## Mg₃CrO₁₂S₂ [I4₁/amd]
r²SCAN results
volume per atom: 10.5 A^3/atom

## ZnAg₂SiO₄ [I4̄]
SevenNet-l3i5 (machine-learned potential) results
volume per atom: 13.5 A^3/atom
expt.: ZnAg2SiO4 (Pc): volume 12.98 Å³/atom (diffraction)

## BiYLa [I4/mmm]
r2SCAN+rVV10 results
Vzz at the Bi nucleus: -0.33 ×10²¹ V/m²
Bi-site field-gradient asymmetry parameter: 0.00
magnitude of e²qQ/h at the Bi site: 3.39 MHz
max. NQR freq. (Bi): 0.565 MHz

## La6MoO12 [R-3]
HSE results
volume per atom: 15.9 A^3/atom